h-BN (P63/mmc), +4.5% shear strain between [11-20] and [1-100]
functional: non-SCC DFTB+LJ (tight binding)
calculated VBM–CBM gap: 3.92 eV
experiment: unstrained BN (hexagonal, P63/mmc): band gap = 6.4 eV (approximate)

wurtzite zinc sulfide
functional: mTASK
electron band mass: 0.24 m0
experiment: electron mass = 0.28 m_e (experimental value quoted from Madelung's 1992 compilation)

BaTa2O6 (P4/mmm)
functional: r²SCAN
nearest-neighbour Ta–O distance: 1.90 Å
nearest-neighbour Ba–O distance: 2.79 Å

hexagonal Y6GaBi2 (P-62m), (0001) slab, terminated by Y3Ga over Y3Bi2 and, on the other side, terminated by Y3Bi2 over Y3Ga
functional: r²SCAN+rVV10
γ_avg: 1.25 J m-2
average isotropic surface stress (positive = tensile): 1.2 N/m

orthorhombic Sc4PdGa3 (Pmm2)
functional: r²SCAN
remark: metallic, and in good metals electrons carry most of the heat
K/G: 1.96
longitudinal sound velocity: 5.29 km s⁻¹
transverse sound velocity: 2.92 km s⁻¹
mean acoustic wave velocity: 3.25 km s⁻¹
characteristic Debye temperature Θ: 361 K
minimal lattice thermal conductivity (k_min): 0.86 W/m-K

β-diniobium carbide, Pb_Nb, on 1 of 18 sublattice sites
functional: r²SCAN
substitution energy E_sub: 4.45 eV

cubic ScAu (Pm-3m)
functional: r²SCAN
bulk modulus B: 117 GPa

rhombohedral Mo2Hf2C3 (R3m)
functional: r²SCAN
E_f: -0.54 eV atom⁻¹

orthorhombic LaCrSi2 (Cmcm)
functional: r²SCAN
abs(C_Q) for Cr: 5.01 MHz
highest-frequency Cr NQR line: 2.52 MHz

Bi3Sb2Te2 (C2/m)
functional: r²SCAN+rVV10
E_f: -0.04 eV atom⁻¹

orthorhombic BaCu(SeO3)2 (Pmn21)
functional: r²SCAN
electron band mass: 3.50 m0

tetragonal La2RhPt3As4 (P-4m2)
functional: r²SCAN
Pt 5d orbital occupancy per atom: 8.8
occupied Pt 5d band center relative to the Fermi level: -4.06 eV
As 4s orbital occupancy per atom: 1.6
occupied As 4s band center relative to the Fermi level: -11.82 eV
As 4p orbital occupancy per atom: 3.5
occupied As 4p band center relative to the Fermi level: -4.46 eV

tetragonal Sc4AsS3 (I4/mmm), (1 0 0) slab, terminated by Sc4AsS3 over Sc4AsS3
functional: r²SCAN
direction-averaged surface stress (tensile positive): 1.8 N/m

cubic Ti4SnTe8 (F-43m)
functional: HSE
calculated smallest direct band-gap energy E_g,dir: 0.21 eV

rhombohedral ZnSnF6 (zinc hexafluorostannate) (R-3), (0001) slab, terminated by a half-occupied layer of Zn over 3 F
functional: r²SCAN
occupied surface-state energy relative to the VBM: 0.48 eV
direction-averaged surface stress (tensile positive): 0.1 N/m

monoclinic Al2O3 (alumina) (P21/m)
functional: r²SCAN
electron band mass: 0.51 m0